Ta₅C₄N (I4/m) by the RPA on formation and cohesion (on r²SCAN's orbitals) => ΔE_f^RPA -0.80 eV atom⁻¹, cohesive energy in the random-phase approximation 8.15 eV atom⁻¹
LiMgSbO₄ (P4₁22) by the RPA on formation and cohesion (on r²SCAN's orbitals) => ΔE_f^RPA -2.23 eV atom⁻¹, cohesive energy in the random-phase approximation 4.42 eV atom⁻¹
NaCl-type ThC by the RPA on formation and cohesion (on r²SCAN's orbitals) => ΔE_f^RPA -0.39 eV atom⁻¹ [experiment: formation enthalpy -0.6418 eV/atom (298 K, standard enthalpy of formation)]
Ag₂HgSiTe₄ (I-4) by the RPA on formation and cohesion (on r²SCAN's orbitals) => ΔE_f^RPA -0.12 eV atom⁻¹, cohesive energy in the random-phase approximation 2.53 eV atom⁻¹